First-principles data

r²SCAN gives BaMnAm2S5 in I4/mcm a hull distance of 26 meV per atom, a cohesive energy of 4.63 eV/atom, a density of states at the Fermi energy of 0.81 per eV per atom, a band-structure Sommerfeld coefficient γ<sub>band</sub> of 17.28 mJ/(mol K²), a calculated density of 6.63 g/cm^3 and a formation energy per atom including spin-orbit coupling of -1.926 eV/atom.
r²SCAN gives K<sub>2</sub>AcNp<sub>3</sub>O<sub>12</sub> in R-3m a hull distance of 41 meV per atom, a cohesive energy of 5.84 eV/atom, a density of states at the Fermi energy of 0.79 per eV per atom, a band-structure Sommerfeld coefficient γ<sub>band</sub> of 33.7 mJ/(mol K²), a calculated density of 6.44 g/cm^3 and a formation energy per atom including spin-orbit coupling of -2.975 eV/atom.
r²SCAN gives Mg<sub>2</sub>Ga<sub>3</sub>Al<sub>2</sub> in P-1 a hull distance of 143 meV per atom, a cohesive energy of 2.70 eV/atom, a density of states at the Fermi energy of 0.37 per eV per atom, a band-structure Sommerfeld coefficient γ<sub>band</sub> of 6.09 mJ/(mol K²) and a calculated density of 4.07 g/cm^3.
r²SCAN predicts that Ti3VZn4 in Pmmm has a hull distance of 32 meV per atom, a cohesive energy of 3.29 eV/atom, a density of states at the Fermi energy of 0.47 per eV per atom, a band-structure Sommerfeld coefficient γ<sub>band</sub> of 8.88 mJ/(mol K²) and a calculated density of 6.31 g/cm^3.
r²SCAN+rVV10 gives LaY<sub>4</sub>Sb<sub>5</sub> in Immm a hull distance of 13 meV per atom, a cohesive energy of 4.97 eV/atom, a density of states at the Fermi energy of 0.11 per eV per atom, a band-structure Sommerfeld coefficient γ<sub>band</sub> of 2.5 mJ/(mol K²), a calculated density of 5.99 g/cm^3 and a formation energy per atom including spin-orbit coupling of -1.417 eV/atom.
r²SCAN gives Sc<sub>5</sub>CoRu<sub>4</sub> in P4/mmm a hull distance of 7 meV per atom, a cohesive energy of 5.52 eV/atom, a density of states at the Fermi energy of 0.62 per eV per atom, a band-structure Sommerfeld coefficient γ<sub>band</sub> of 14.5 mJ/(mol K²) and a calculated density of 7.08 g/cm^3.
r²SCAN gives LiZn<sub>3</sub>F<sub>8</sub> in Cm a hull distance of 55 meV per atom, a cohesive energy of 3.51 eV/atom, a density of states at the Fermi energy of 0.26 per eV per atom, a band-structure Sommerfeld coefficient γ<sub>band</sub> of 7.3 mJ/(mol K²) and a calculated density of 3.82 g/cm^3.
r²SCAN gives MgTiTa in P4/nmm a hull distance of 69 meV per atom, a cohesive energy of 4.72 eV/atom, a density of states at the Fermi energy of 0.80 per eV per atom, a band-structure Sommerfeld coefficient γ<sub>band</sub> of 5.67 mJ/(mol K²), a calculated density of 7.29 g/cm^3 and a formation energy per atom including spin-orbit coupling of 0.064 eV/atom.
r²SCAN gives MnFe<sub>2</sub>Se<sub>4</sub> in C2/m a hull distance of 81 meV per atom, a cohesive energy of 3.72 eV/atom, a density of states at the Fermi energy of 0.11 per eV per atom, a band-structure Sommerfeld coefficient γ<sub>band</sub> of 1.75 mJ/(mol K²) and a calculated density of 5.36 g/cm^3.
r²SCAN gives Rh<sub>6</sub>Zn<sub>5</sub>B in Immm a hull distance of 83 meV per atom, a cohesive energy of 4.22 eV/atom, a density of states at the Fermi energy of 0.43 per eV per atom, a band-structure Sommerfeld coefficient γ<sub>band</sub> of 12.2 mJ/(mol K²) and a calculated density of 10.39 g/cm^3.
r²SCAN predicts that Ag<sub>12</sub>Zn<sub>3</sub>In in P4/mmm has a hull distance of 19 meV per atom, a cohesive energy of 2.60 eV/atom, a density of states at the Fermi energy of 0.27 per eV per atom, a band-structure Sommerfeld coefficient γ<sub>band</sub> of 10.1 mJ/(mol K²) and a calculated density of 9.83 g/cm^3.
r²SCAN predicts that Sc<sub>4</sub>Au<sub>2</sub>O in I4/mmm has a hull distance of 90 meV per atom, a cohesive energy of 5.12 eV/atom, a density of states at the Fermi energy of 0.98 per eV per atom, a band-structure Sommerfeld coefficient γ<sub>band</sub> of 16.10 mJ/(mol K²), a calculated density of 7.56 g/cm^3 and a formation energy per atom including spin-orbit coupling of -1.471 eV/atom.
r²SCAN predicts that Y6Fe2Al in Immm has a hull distance of 43 meV per atom, a cohesive energy of 4.26 eV/atom, a density of states at the Fermi energy of 0.72 per eV per atom, a band-structure Sommerfeld coefficient γ<sub>band</sub> of 15.30 mJ/(mol K²) and a calculated density of 4.80 g/cm^3.
r²SCAN predicts that NbCo<sub>2</sub>Ru in P4/mmm has a hull distance of 61 meV per atom, a cohesive energy of 5.64 eV/atom, a density of states at the Fermi energy of 0.58 per eV per atom, a band-structure Sommerfeld coefficient γ<sub>band</sub> of 5.44 mJ/(mol K²) and a calculated density of 9.85 g/cm^3.
r²SCAN gives Hf<sub>6</sub>MnCo<sub>5</sub> in Cmmm a hull distance of 28 meV per atom, a cohesive energy of 5.76 eV/atom, a density of states at the Fermi energy of 0.47 per eV per atom, a band-structure Sommerfeld coefficient γ<sub>band</sub> of 13.3 mJ/(mol K²), a calculated density of 12.44 g/cm^3 and a formation energy per atom including spin-orbit coupling of -0.351 eV/atom.
r²SCAN gives La<sub>4</sub>PdGa<sub>12</sub> in Im-3m a hull distance of 94 meV per atom, a cohesive energy of 3.80 eV/atom, a density of states at the Fermi energy of 0.26 per eV per atom, a band-structure Sommerfeld coefficient γ<sub>band</sub> of 10.5 mJ/(mol K²) and a calculated density of 7.06 g/cm^3.
r²SCAN gives RhGeO4 in I41md a hull distance of 23 meV per atom, a cohesive energy of 4.81 eV/atom, a density of states at the Fermi energy of 0.13 per eV per atom, a band-structure Sommerfeld coefficient γ<sub>band</sub> of 1.80 mJ/(mol K²) and a calculated density of 6.71 g/cm^3.
r²SCAN predicts that CsCl-type MnRh has a hull distance of 0.0 meV per atom, a cohesive energy of 4.75 eV/atom, a density of states at the Fermi energy of 0.81 per eV per atom, a band-structure Sommerfeld coefficient γ<sub>band</sub> of 3.82 mJ/(mol K²) and a calculated density of 9.38 g/cm^3.
r²SCAN gives Cu3Au8In2 in Cmmm a hull distance of 52 meV per atom, a cohesive energy of 3.44 eV/atom, a density of states at the Fermi energy of 0.31 per eV per atom, a band-structure Sommerfeld coefficient γ<sub>band</sub> of 9.5 mJ/(mol K²), a calculated density of 13.75 g/cm^3 and a formation energy per atom including spin-orbit coupling of -0.077 eV/atom.
r²SCAN predicts that SrPd<sub>2</sub>P<sub>2</sub> in I4/mmm has a hull distance of 6 meV per atom, a cohesive energy of 4.26 eV/atom, a density of states at the Fermi energy of 0.36 per eV per atom, a band-structure Sommerfeld coefficient γ<sub>band</sub> of 4.25 mJ/(mol K²) and a calculated density of 6.82 g/cm^3. Measurements on it find a Sommerfeld coefficient of 6.15 mJ/(mol K²) (by low-temperature heat capacity, on a single crystal).
r²SCAN predicts that YAl<sub>3</sub>Ge<sub>3</sub> in R-3 has a hull distance of 0.0 meV per atom, a cohesive energy of 4.14 eV/atom, a density of states at the Fermi energy of 0.11 per eV per atom, a band-structure Sommerfeld coefficient γ<sub>band</sub> of 1.82 mJ/(mol K²) and a calculated density of 4.20 g/cm^3.
r²SCAN gives La<sub>3</sub>Co<sub>3</sub>Ag in P6<sub>3</sub>/m a hull distance of 125 meV per atom, a cohesive energy of 4.11 eV/atom, a density of states at the Fermi energy of 0.85 per eV per atom, a band-structure Sommerfeld coefficient γ<sub>band</sub> of 14.07 mJ/(mol K²) and a calculated density of 7.03 g/cm^3.
r²SCAN gives Ca<sub>2</sub>Ni<sub>2</sub>Rh<sub>3</sub>B<sub>4</sub> in Fmmm a hull distance of 28 meV per atom, a cohesive energy of 5.52 eV/atom, a density of states at the Fermi energy of 0.33 per eV per atom, a band-structure Sommerfeld coefficient γ<sub>band</sub> of 8.6 mJ/(mol K²) and a calculated density of 6.37 g/cm^3.
r²SCAN predicts that Ba<sub>8</sub>Au<sub>2</sub>In<sub>3</sub> in Cmmm has a hull distance of 90 meV per atom, a cohesive energy of 2.79 eV/atom, a density of states at the Fermi energy of 0.95 per eV per atom, a band-structure Sommerfeld coefficient γ<sub>band</sub> of 29.1 mJ/(mol K²), a calculated density of 5.64 g/cm^3 and a formation energy per atom including spin-orbit coupling of -0.459 eV/atom.